Computed values

| compound | symmetry | system | method | remark | result | expt. |
|---|---|---|---|---|---|---|
| BeCd2HgS4 | I-42m | - | PET-OMat-S (machine-learned potential) | - | V/N 23 Å³/atom | - |
| monoclinic RbTlPdF<sub>3</sub>Br | Pm, no. 6 | -1% isotropic strain within the (001) plane | HSE06 | - | calculated minimum direct band gap 2.895 eV | - |
| rhombohedral As<sub>2</sub>SeS<sub>2</sub> | R-3m, no. 166 | - | r²SCAN+rVV10 | - | ΔE<sub>hull</sub> 119 meV per atom; atomization energy per atom 3.05 eV atom⁻¹; ρ 4.57 g/cm³ | - |
| CaCu5-type ThIr<sub>5</sub> | - | - | r²SCAN | - | Drude plasma frequency 4.91 eV; root mean square (RMS) electron velocity on the Fermi surface 3.97 ×10⁵ m/s; bulk resistivity × electron mean free path 8.96 ×10⁻¹⁶ Ω m²; ω<sub>p</sub>,min 4.38 eV; ħω_p (max) 5.83 eV; best-axis ρλ 6.84 ×10⁻¹⁶ Ω m² | - |
| monoclinic Mg<sub>2</sub>Ni<sub>7</sub> | C2/m, no. 12 | - | r²SCAN | - | logarithmic volume derivative of the magnetic moment 1.12; bulk modulus of elasticity 148 GPa | - |
| tetragonal BaMgBiF | P4/nmm, no. 129 | O at the Bi position | r²SCAN+rVV10 with HSE06 band edges | - | number of unpaired electrons (q = +1) 0.00; number of unpaired electrons (q = 0) 1 | - |
| tetragonal EuFe<sub>2</sub>P<sub>2</sub> | I4/mmm, no. 139 | - | r²SCAN | - | vibrational free energy F<sub>vib</sub> at T = 50 K 40 meV per atom; vibrational free energy F<sub>vib</sub> at T = 100 K 37 meV per atom; vibrational free energy F<sub>vib</sub> at T = 200 K 21 meV per atom; vibrational free energy F<sub>vib</sub> at T = 298 K -4 meV per atom; vibrational free energy F<sub>vib</sub> at T = 600 K -124 meV per atom; vibrational free energy F<sub>vib</sub> at T = 1000 K -341 meV per atom | - |
| triclinic C<sub>10</sub>H<sub>16</sub>Cl<sub>4</sub>N<sub>6</sub>Pd | P-1, no. 2 | - | r²SCAN+rVV10 | - | electron effective mass m* 1.80 mₑ | - |
| monoclinic Dy<sub>2</sub>MoO<sub>6</sub> | C2/c, no. 15 | - | r²SCAN | - | bulk modulus B 131 GPa | - |
| amorphous As20Ge15Se45Te20 | - | - | r²SCAN+rVV10 | a learned potential made the glass; this method failed its lab check; its conductivities tend to be low | thermal conductivity (Allen-Feldman, 100 K) 0.119 W/(m·K); thermal conductivity (Allen-Feldman, 150 K) 0.125 W/(m·K); thermal conductivity (Allen-Feldman, 200 K) 0.128 W/(m·K); thermal conductivity (Allen-Feldman, 250 K) 0.129 W/(m·K); thermal conductivity (Allen-Feldman, 400 K) 0.131 W/(m·K); thermal conductivity (Allen-Feldman, 500 K) 0.131 W/(m·K) | - |
| wurtzite ZnO | P6<sub>3</sub>mc, no. 186 | - | r²SCAN+D3 | - | sound velocity, longitudinal 6.00 km s⁻¹; speed of sound (shear) 2.66 km s⁻¹; θ<sub>D</sub> 393 K | longitudinal speed of sound = 6.4 km/s (zincite), transverse speed of sound = 2945 m/s (wurtzite), Debye temperature = 414 K (calorimetric, T→0 limit from published cryogenic heat capacities) |
| Sr6As2NS | P21/c | - | r²SCAN+rVV10 | - | net magnetic moment μ 0.1 μB per atom | - |
| tetragonal Sr<sub>3</sub>ScIn<sub>12</sub> | P4/mmm, no. 123 | - | r²SCAN | - | R at λ = 450 nm 72 %; R at λ = 550 nm 78 %; R at λ = 633 nm 79 %; R at λ = 650 nm 79 % | - |
| AuZn(110)/YBO<sub>3</sub>(100) junction | - | - | r²SCAN+rVV10 | - | smallest cross-interface atomic separation 2.02 Å; interface dipole (ID) 1.71 eV | - |
| SrCa5Ag6 | P2/m | - | r²SCAN | - | C<sub>abs</sub>/V of a small sphere in water (400–700 nm) 44 μm²/μm³; C<sub>abs</sub>/V of a small sphere in water (700–1350 nm) 9.2 μm²/μm³ | - |
| K4SnO4 | P-1 | - | r²SCAN | - | V/N 20 Å³/atom | volume = 19.83 Å³/atom (diffraction) |
| MgZn3Te4 | I-42m | - | DD-RSH-CAM with spin-orbit coupling | - | calculated electronic band gap 2.6 eV | MgZn3Te4 (alloy, F-43m): band gap = 2.4 eV (UV-vis-NIR transmittance) |
| CsHgAuS2 | Cmme | - | r²SCAN+rVV10 | - | VB1–VB2 splitting 0.16 eV | - |
| tetragonal Mg<sub>2</sub>CuGaSe<sub>4</sub> | I-4, no. 82 | 4 GPa | PBEsol | - | median energy of optical transitions 5.284 eV | - |
| triclinic C<sub>4</sub>H<sub>5</sub>NO<sub>4</sub>S | P-1, no. 2 | - | r²SCAN+D3(BJ) | - | calculated minimum direct band gap 3.994 eV | - |
| amorphous Ge<sub>12</sub>Sb<sub>11</sub>Te<sub>72</sub>Se<sub>5</sub> | - | - | r²SCAN+rVV10 | a learned potential made the glass | mass density 5.615 g/cm³; modulus of elasticity in tension 20.793 GPa; mean number of nearest neighbours 2.518; average bond length d<sub>avg</sub> 2.771 Å; energy of formation 0.047 eV atom⁻¹ | - |
| orthorhombic InAlSeS<sub>2</sub> | Cmc2<sub>1</sub>, no. 36 | - | r²SCAN+rVV10 and r²SCAN | - | maximum longitudinal piezoelectric coefficient e<sub>33</sub>* 0.26 C/m2; piezoelectric coefficient d<sub>33</sub> maximized over crystal orientation 3.7 pC/N; maximum shear piezoelectric charge constant 8.6 pC/N; absolute value of the hydrostatic piezoelectric modulus d<sub>h</sub> 0.6 pC/N; max. longitudinal piezo voltage constant g 49.6 mV m/N; maximum thickness-mode electromechanical coupling coefficient k_t² 0.5 % | - |
| rhombohedral NaRh(CO<sub>3</sub>)<sub>2</sub> | R-3, no. 148 | - | r²SCAN shifted to the HSE06 gap | - | RI at 589 nm (polarization ⊥ c) 2.14; n<sub>c</sub>(589 nm) 1.73 | - |
| ScMoO2 | C2/c | - | r²SCAN+U+rVV10 | - | net magnetic moment μ 0.0 μB per atom | - |
| monoclinic HfZr<sub>2</sub>Ni<sub>3</sub>PdAs<sub>4</sub> | Pm, no. 6 | - | r²SCAN | - | V/N 17 Å³/atom | - |
| orthorhombic Sc<sub>6</sub>MgMn<sub>2</sub> | Immm, no. 71 | - | r²SCAN | - | heat of formation 0.0 eV atom⁻¹ | - |
| orthorhombic PtPd<sub>2</sub>Zn | Pmmm, no. 47 | - | r²SCAN | - | ρ(300 K) 14 μΩ cm | - |
| orthorhombic Ba<sub>4</sub>ZnO | Cmcm, no. 63 | (1 0 0)-oriented surface | r²SCAN | - | r2SCAN-calculated energy of nondissociative adsorption of NH<sub>3</sub> -0.61 eV | - |
| Mg4Pd5Bi4 | R3m | - | r²SCAN | - | D(E<sub>F</sub>) with spin-orbit interaction 0.37 per eV per atom | - |
| CuNbSe2 | P21/m | - | r²SCAN | - | interband part of Im ε(ω) at a photon energy of 0.5 eV 19; interband part of Im ε(ω) at a photon energy of 0.75 eV 9.7; interband part of Im ε(ω) at a photon energy of 1 eV 5.5; interband part of Im ε(ω) at a photon energy of 1.25 eV 6.0; interband part of Im ε(ω) at a photon energy of 1.5 eV 6.6; interband part of Im ε(ω) at a photon energy of 2 eV 6.8 | - |
| triclinic KAgHgBr<sub>6</sub> | P1, no. 1 | - | r²SCAN+rVV10 | - | V/N 31 Å³/atom | - |
| cubic AgAl<sub>5</sub>S<sub>8</sub> | F-43m, no. 216 | - | r²SCAN | - | modulus of elasticity in shear 36 GPa; modulus of elasticity in tension 97 GPa | - |